DFT results

r2SCAN+rVV10 run on SnP2S6 [#146], for T = 300 K finished: lattice thermal conductivity (a) = 7.5 W/(m K), lattice thermal conductivity (b) = 7.5 W/(m K), lattice thermal conductivity (c) = 1.5 W/(m K)
HSE06 hybrid DFT run on MgC2 [C2/m] finished: volume = 12.1 Å³/atom
r2SCAN+rVV10 run on FeNbTe5 [Cmcm] finished: formation energy = -0.27 eV/atom
r2SCAN meta-GGA run on Y8Si11 [#44] finished: volume = 20.5 Å³/atom
r2SCAN meta-GGA run on BaGaIO6 [#149] finished: gap slope with pressure = 41.1 meV/GPa, calculated gap slope with log volume = -3.84 eV, calculated least direct gap slope with log volume = -4.16 eV, hydrostatic bulk modulus = 93.5 GPa
r2SCAN meta-GGA run on CaY3Au2 [#26] finished: electrons per atom (filled shells, Y 4d) = 2.2, band centre from the Fermi level (filled shells, Y 4d) = -1.63 eV, electrons per atom (filled shells, Au 5d) = 9.6, band centre from the Fermi level (filled shells, Au 5d) = -5.01 eV
r2SCAN+U run on Ni3(SeO3)3·H2O [#2] finished: volume = 12.3 Å³/atom; vs expt.: volume = 12.18 Å³/atom (diffraction)
HSE06 hybrid DFT run on LiNd2IrO6 [P21/c] (remark: 4f moments left out) finished: sizes of the largest moments within atomic spheres (Ir) = 0.89 μB, sizes of the largest moments within atomic spheres (O) = 0.18 μB
r2SCAN+D3(BJ) run on ordered Hf0.5Zr0.5S1.5Se0.5 [#8] finished: hole mass (harmonic mean over directions) = 0.741 m_e
r2SCAN meta-GGA run on Sr2MnHfS5 [#36] finished: highest phonon frequency = 361 cm-1, highest longitudinal phonon frequency at gamma = 360 cm-1, mean phonon frequency = 183 cm-1, Debye temperature of the mean phonon frequency = 351 K, widest phonon gap = 0 cm-1, zero point energy = 34.0 meV/atom
HSE06 hybrid DFT run on Ca3ZnON2 [#123] finished: calculated least direct gap = 2.20 eV, calculated band gap with spin-orbit coupling = 1.47 eV
HSE06 hybrid DFT run on TmPdAs [#62], mobile holes (h⁺) finished: Seebeck coefficient at 900 K (doping 1e+18 per cm³) = -14 μV/K, Seebeck coefficient at 900 K (doping 1e+19 per cm³) = -3 μV/K, Seebeck coefficient at 900 K (doping 1e+20 per cm³) = 58 μV/K